Computed values

10H-silicon carbide (space group P3m1), +0.5% uniaxial strain parallel to [0001] | PBEsol | minimum optical phonon frequency ω_min at the Γ point (imaginary modes negative) 89.32 cm^-1 | one-third of the trace of the high-frequency dielectric tensor 7.200 | directionally averaged long-wavelength refractive index 2.683 | birefringence n_∥ − n_⊥ relative to the optic axis 0.059; vs observed: unstrained SiC (6-layer polytype, P63mc): size of the birefringence = 0.043 (at 589 nm, Thibault's sodium-light value); unstrained SiC (F-43m): electronic permittivity = 6.52; unstrained SiC (phase not stated): refractive index = 2.57 (at 2000 nm, 298 K)
CrAl12, (001) film, about 8 Å thick, with Ga for the outermost Al | HSEsol (remark: doubtful) | magnetic moment per atom 0.16 μB/atom